1. BaSrSe2O8 in R-3: r2SCAN mean atomic volume 15.8 A^3/atom
2. C18H4F10N2O in P1: r²SCAN+rVV10 mean atomic volume 11.0 A^3/atom; vs lab value: volume 12.02 Å³/atom (293 K, diffraction)
3. Pt2V2Se5Te3 in P3m1: rVV10 mean atomic volume 23.7 A^3/atom
4. InSiTe3 in P-31m, +0.8% biaxial strain in the (0001) plane: rVV10 mean atomic volume 32.5 A^3/atom
5. Ir2RhNiCo4 in P4/mmm: r2SCAN mean atomic volume 12.4 A^3/atom
6. Fe2NiAl in Immm: r2SCAN mean atomic volume 11.8 A^3/atom
7. MoP2 in Cmc2_1, -1.5% uniaxial strain parallel to [100]: PBEsol mean atomic volume 14.2 A^3/atom
8. NaGeTeO5 in C2/c: r2SCAN mean atomic volume 13.2 A^3/atom
9. Pd2Sr3Sb4 in C2/m: r²SCAN+rVV10 mean atomic volume 27.1 A^3/atom
10. beta-GaS in P6_3/mmc, +1% uniaxial strain parallel to [11-20]: HSE06+D3 mean atomic volume 22.1 A^3/atom; vs lab value: unstrained GaS (P63/mmc): volume 21.57 Å³/atom (diffraction)
11. CsNa2P in Pmmn: PBEsol+D3(BJ) mean atomic volume 28.9 A^3/atom
12. NiRu2Nb in P4/mmm, (100)-plane biaxial strain: -2.4%: r2SCAN mean atomic volume 13.4 A^3/atom
13. Bi2ZnS4 in Fd-3m: r²SCAN+rVV10 mean atomic volume 24.7 A^3/atom
14. HfBa2O4 in I4/mmm: HSE06 (remark: doubtful: two programs disagree under PBEsol) mean atomic volume 16.5 A^3/atom
15. alpha-As2Te3 in C2/m, -4.5% uniaxial strain along [001]: SevenNet-l3i5+D3(BJ) (machine-learned potential) mean atomic volume 27.1 A^3/atom; vs lab value: unstrained As2Te3 (C2/m): volume 28.25 Å³/atom (diffraction)
16. WGe2 in I4/mmm, (001)-plane biaxial strain: +1%: r²SCAN+rVV10 mean atomic volume 15.2 A^3/atom